| compound | space group | system | functional | remark | result | measured |
|---|---|---|---|---|---|---|
| Ti3Mg2Bi4PbO15 | No. 1 | - | hybrid DFT (HSE06) | - | total magnetic moment per atom 0.00 μB/atom | - |
| Cr3V4 | No. 166 | - | DFT (r2SCAN) | - | mean Bader effective charge QB of V 0.31 e; mean Bader effective charge QB of Cr -0.41 e | - |
| CsCl-type NdCd (110) grown on hexagonal BN (0001) | - | - | r2SCAN+rVV10 | this method failed a lab check: work of separation | interface separation energy 0.313 J/m2 | - |
| GaNi2Cu2Zr | No. 44 | - | PET-OMat-S (machine-learned potential) | - | bulk modulus 147 GPa | - |
| rhombohedral Bi2Se3 (0001) grown on tetragonal InPS4 (100) | - | - | r2SCAN+rVV10 | - | interface separation energy 0.16 J/m2; shortest interfacial contact distance 3.38 angstrom; interface dipole barrier -0.05 eV | - |
| Ni3Ge2Si | Pmmn | - | DFT (r2SCAN) | - | shear modulus of elasticity 56 GPa; modulus of elasticity 150 GPa | - |
| GaMo2C MAX phase | - | - | DFT (r2SCAN) | - | bare plasma frequency ωpl 5.26 eV; root mean square (RMS) electron velocity on the Fermi surface 5.06 ×10⁵ m/s; ρλ 9.31 ×10⁻¹⁶ Ω m²; lowest plasma frequency ωp 3.82 eV; largest principal value of ωp 5.85 eV; best-axis ρλ 7.68 ×10⁻¹⁶ Ω m² | - |
| Rb2CaSe2O8 | R-3m | -2.25% biaxial strain in the (0001) plane | HSE06+BSE | - | binding energy of the lowest Q = 0 exciton 1.709 eV; RI at 589 nm (incl. excitons) 1.755 | - |
| CdSiN2 | No. 33 | - | DFT (r2SCAN) | - | effective mass of holes in the c direction 0.55 m_e; hole mass along the b-axis 1.8 m_e; a-axis hole effective mass 2.5 m_e | - |
| benitoite-type BaSi4O9 | - | - | DFT (r2SCAN) | - | thermal expansion contribution to the band gap temperature coefficient at room temperature -0.12 meV/K; ΔEg from zero-point lattice expansion -41 meV; lattice-expansion term of the band-gap renormalisation at room temperature -63 meV | - |
| AlTi4C3 | No. 194 | spin-orbit: if heavy | phonons alone in r2SCAN, at 300 K | - | phonon-limited electrical resistivity at room temperature 16.70 uOhm cm; electron mean free path λ at room temperature (r2SCAN, with any SOC correction) 14.9 nm | - |
| tetragonal CuMnAs | - | - | DFT (r2SCAN) | - | total magnetic moment per atom 0.00 μB/atom | - |
| WPr3O6Cl3 | No. 176 | - | DFT (r2SCAN) | - | rms thermal displacement of Pr atoms parallel to c at 298 K 0.071 angstrom; √⟨u_⊥c²⟩ of Pr at 298 K 0.072 angstrom; rms thermal displacement of W atoms parallel to c at 298 K 0.057 angstrom; √⟨u_⊥c²⟩ of W at 298 K 0.057 angstrom; rms thermal displacement of O atoms parallel to c at 298 K 0.076 angstrom; √⟨u_⊥c²⟩ of O at 298 K 0.079 angstrom | - |
| Zn2As2O7 | C2/m | - | DFT (r2SCAN) | - | mean atomic volume 11.9 A^3/atom | Zn2As2O7 (C2/c): volume = 12.13 Å³/atom (240 K, diffraction) |
| NaCd2Zn2P3 | R-3m | - | r2SCAN with spin–orbit coupling | - | valence-band spin splitting 0.00 meV; valence-band linear Rashba/Dresselhaus spin-splitting coefficient 0.00 eV Å; conduction band spin-splitting energy 0.00 meV; spin-splitting coefficient α for conduction electrons 0.00 eV Å | - |
| beta-Bi2O3 | - | F_O, site 8e at 0.18 0.21 0.55, in the growth that favours it most | r2SCAN with HSE06 band edges | - | defect formation energy at the valence band maximum (q = +1) -2.21 eV; defect formation energy at the valence band maximum (q = 0) 0.46 eV | - |
| SnRu2Sc3 | No. 123 | - | DFT (r2SCAN) | - | interband contribution to ε2 at 0.5 eV 19; interband contribution to ε2 at 0.75 eV 16; interband contribution to ε2 at 1 eV 27; interband contribution to ε2 at 1.25 eV 30; interband contribution to ε2 at 1.5 eV 39; interband contribution to ε2 at 2 eV 19 | - |
| NiVTaB2 | No. 44 | (011) slab, no spin | DFT (r2SCAN) | - | surface energy per unit area 3.37 J/m2 | - |
| CdAsBr | No. 11 | - | r2SCAN+rVV10 shifted to the HSE06 gap | - | refractive index extrapolated to infinite wavelength 2.57; electronic part of the relative permittivity (εel) 6.61; optical constant n at 589 nm 2.76; optical anisotropy Δn in the long-wavelength limit 0.124; birefringence at 589 nm 0.192; direct optical absorption onset E_onset at 1 μm⁻¹ 1.08 eV | - |
| AlGaPSb | No. 115 | - | PET-MAD-S 1.6+D3(BJ) (machine-learned potential) | - | formation energy per atom -0.34 eV per atom | - |
| GeSi5 | No. 156 | at 1.5 GPa | DFT (PBEsol) | - | mean atomic volume 20.1 A^3/atom | - |
| V5WSi2 | P-4m2 | double counting: fixed, kelvin: 600 | r2SCAN+DMFT at 600 K with a fixed double counting | - | share of the density of states projected onto magnetic ions at the poorer gap edge in dynamical mean-field theory (0 if there is no gap or a wide band sets it) 0.00 % | - |
| Ga3Ca4LiN6 | No. 229 | - | SevenNet-0 (machine-learned potential) | - | bulk modulus 45 GPa | - |
| La4Ir2Pt | I-42d | - | DFT (r2SCAN) | - | shear modulus of elasticity 18.2 GPa; modulus of elasticity 50.3 GPa; Poisson's ratio (μ) 0.38; mass density 10.2 g/cc; K 69.6 GPa; elastic anisotropy index Aᵁ 1.1 | - |